Computed values

## Sn2TaS2 in R-3m
vdW-DF-cx results
atomic volume: 22 Å^3/atom

## CsMoF4 in P2/m
DFT-r2SCAN results
formation energy with respect to competing phases: -7 meV atom⁻¹

## NaCuP in P63/mmc
DFT-r2SCAN results
theoretical band gap: 0.0 eV

## Li5Te2Br in P3m1
HSEsol results
net magnetic moment μ: 0.0 Bohr magnetons per atom

## Tl3OBr in Pm-3m
r2SCAN+rVV10 results
ρ: 8.45 g/cm³
atomization energy per atom: 2.79 eV per atom
Fermi-level density of states: 0.321 per eV per atom

## CdAs2O6 in P-31m, at 1.5 GPa
DFT-HSE06 results
theoretical band gap: 3.9 eV

## CdCl2-type CdBr2
PBE+D3(BJ) results
minimum optical phonon frequency ω_min at the Γ point (imaginary modes negative): 75.82 cm^-1
directionally averaged lattice thermal conductivity κL at 300 K: 1.634 W m⁻¹ K⁻¹
κph(300 K) perpendicular to the c axis: 2.109 W m⁻¹ K⁻¹
isotropic average of the lattice thermal conductivity tensor at 300 K in the absence of isotopic disorder: 1.639 W m⁻¹ K⁻¹

## WGeO4 in Pnna, +0.5% (010) biaxial strain
DFT-PBE results
electron effective mass: 2.07 m_0

## PtGeTe in Pca21
r2SCAN+rVV10 results
net magnetic moment μ: 0.0 Bohr magnetons per atom

## Li6TlSb in R-3m
DFT-r2SCAN results
theoretical band gap: 0.0 eV

## TaMoO4 in I41md
r2SCAN+U results
E_form: -2.7 eV per atom

## CoRh in P-6m2
DFT-r2SCAN results
ρ: 10.67 g/cm³
atomization energy per atom: 5.07 eV per atom
Fermi-level density of states: 0.78 per eV per atom

## ThBi3 in Pm-3m
isotropic Eliashberg theory in r2SCAN results
Tc obtained from the isotropic Eliashberg equations with the r²SCAN functional: 2.8 K

## (111)-oriented CsCl-type Mg0.5Hg0.5 surface
DFT-r2SCAN results
E_surf: 0.7 J m-2

## NaOsWO6 in P21/m
r2SCAN+rVV10 results
net magnetic moment μ: 0.0 Bohr magnetons per atom

## ordered Sc0.75Al0.25N in I4/mmm
PET-OMAD-S (machine-learned potential) results
atomic volume: 11 Å^3/atom

## PdSe2O5 in C2/c, -1% (010) biaxial strain
rev-vdW-DF2 results
atomic volume: 14 Å^3/atom
measured: unstrained PdSe2O5 (C2/c): volume = 14.49 Å³/atom (193 K, diffraction)

## Ba2ZnS3 in Pnma, temperature: 300, bands: hse06, carriers: holes, doping: 19
AMSET (r2SCAN's bands fitted to HSE06's, with spin-orbit coupling) results
μh (AMSET, 300 K): 6 cm² V⁻¹ s⁻¹
hole mobility μh at 300 K along the second-highest-mobility axis (AMSET): 6 cm² V⁻¹ s⁻¹
ratio of POP to total scattering rate for holes in the pristine crystal at T = 300 K: 99 %
intrinsic hole–polar-phonon scattering rate at 300 K: 226.3 per ps
μh (p = 10¹⁹ cm⁻³, 300 K, AMSET): 9 cm² V⁻¹ s⁻¹
AMSET-predicted p-type electrical conductivity at a carrier density of 10¹⁹ cm⁻³ and T = 300 K: 14 S/cm

## fluorite-type LaH2 in Fm-3m, -1% (001) biaxial strain
DFT-r2SCAN results
minimum optical phonon frequency ω_min at the Γ point (imaginary modes negative): 818.5 cm^-1
phonon-induced electrical resistivity parallel to the basal plane at 300 K: 20.67 μΩ-cm
c-axis resistivity due to electron-phonon scattering at 300 K: 22.01 μΩ-cm
electron-phonon coupling parameter: 0.257
mean free path of electrons at 300 K: 8.275 nm
measured: unstrained LaH2 (Fm-3m): resistivity = 30 μΩ cm (295 K)

## InOI in Pmmn
rev-vdW-DF2 results
E_form: -1.1 eV per atom

## LiMg2AlO4 in Cmmm
DD-r2SCANH results
theoretical band gap: 9.5 eV

## NaNiZr2F11 in C2/m
r2SCAN+U results
net magnetic moment μ: 0.0 Bohr magnetons per atom

## rock-salt AgBr in Fm-3m, at 8 GPa
DFT-r2SCAN results
theoretical band gap: 1.2 eV
measured: AgBr (Fm-3m) at ambient pressure: band gap = 2.7 eV (indirect)

## trigonal BaSi2
DFT-PBEsol results
line resistivity at 8 nm linewidth and 300 K (square cross-section): 45.2 μΩ-cm

## AlB2-type VB2 in P6/mmm
DFT-r2SCAN results
minimum optical phonon frequency ω_min at the Γ point (imaginary modes negative): 479.5 cm^-1
phonon-induced electrical resistivity parallel to the basal plane at 300 K: 9.316 μΩ-cm
c-axis resistivity due to electron-phonon scattering at 300 K: 6.522 μΩ-cm
electron-phonon coupling parameter: 0.319
mean free path of electrons at 300 K: 9.420 nm
measured: resistivity = 23 μΩ cm (AlB2 type), resistivity = 16 μΩ cm

## w-BN in P63mc, [11-20]–[0001] shear strain: +2.25%
DFT-PBEsol results
minimum optical phonon frequency ω_min at the Γ point (imaginary modes negative): 467.9 cm^-1
directionally averaged lattice thermal conductivity κL at 300 K: 705.9 W m⁻¹ K⁻¹
κph(300 K) perpendicular to the c axis: 721.4 W m⁻¹ K⁻¹
κph ∥ c at 300 K: 674.9 W m⁻¹ K⁻¹
isotropic average of the lattice thermal conductivity tensor at 300 K in the absence of isotopic disorder: 1304 W m⁻¹ K⁻¹
measured: unstrained BN (P63/mmc): thermal conductivity = 4.8 W/(m K) (along c, 295 K, time-domain thermoreflectance); unstrained BN (cubic, F-43m): thermal conductivity = 6 W/(cm K) (polycrystal); unstrained BN (h-BN, P63/mmc): thermal conductivity = 602 W/(m K) (in the basal plane, 298 K, trilayer, uncertainty 247)

## LiAuCr2O4 in Cm
r2SCAN+U results
ρ: 7.38 g/cm³
formation energy with respect to competing phases: 30 meV atom⁻¹

## Cr2VSbO8 in Imm2
DFT-PBE results
net magnetic moment μ: 0.0 Bohr magnetons per atom

## Ba(OH)I in Pnma
r2SCAN+rVV10 results
net magnetic moment μ: 0.0 Bohr magnetons per atom

## Cu3Mg4HfO12 in Im-3
DFT-r2SCAN results
E_form: -1.7 eV per atom

## Pb2ZrNbO6 in Fm-3m
SevenNet-0 (machine-learned potential) results
minimum optical phonon frequency ω_min at the Γ point (imaginary modes negative): -101.4 cm^-1

## ordered Si0.5Ge0.5 in Pmma
DFT-PBE results
atomic volume: 22 Å^3/atom